We ran HSE06 on Sr2PuNbO6 (space group C2/m) and found that its calculated VBM–CBM gap is 1.69 eV. When Ag4CuBr5 (space group R3m) is calculated with HSE12, the calculated VBM–CBM gap is 2.56 eV. When the (110) surface of TaAu4 (space group I4/mmm) (8.2 Å film) is calculated with LDA, the calculated VBM–CBM gap is 0.00 eV. We ran HSE12 on kotulskite (palladium monotelluride) ([0001]–[1-100] shear strain: +3.38%) and found that its calculated VBM–CBM gap is 0.00 eV. In experiments on unstrained PdTe (NiAs type, P63/mmc), the band gap is 0 eV (a metal, no gap). When BaHfSbP (space group Cm) is calculated with HSE06, the calculated VBM–CBM gap is 0.00 eV. When Ti2CoAl3 (space group P4/mmm) (constrained to the Mn2CoAl3 lattice) is calculated with HISS, the calculated VBM–CBM gap is 0.00 eV. We ran r²SCAN on Y5Co2Sn (space group I4/mcm) and found that its calculated VBM–CBM gap is 0.00 eV. When C5H8ClNO3 (space group P212121) is calculated with HSE06, the calculated VBM–CBM gap is 6.03 eV. We ran HSE06 on Li2SrGeS4 (space group I-42m) and found that its calculated VBM–CBM gap is 3.24 eV. In experiments on it, the band gap is 3.75 eV (powder, optical absorption edge). When CuMnPtO6 (space group P-31c) is calculated with r²SCAN, the calculated VBM–CBM gap is 0.00 eV. We ran r²SCAN on tetragonal thallium monoselenide (space group I4/mcm) and found that its calculated VBM–CBM gap is 0.38 eV. Experimentally, it has a band gap of 0.75 eV (tetragonal). We ran G₀W₀@r2SCAN on spinel CoCr2O4 (space group Fd-3m) (on the r2SCAN+U structure) (remark: by VASP) and found that its calculated VBM–CBM gap is 2.69 eV. Experimentally, it has a band gap of 2.5 eV (single crystal, 10 K, optical conductivity onset from reflectivity).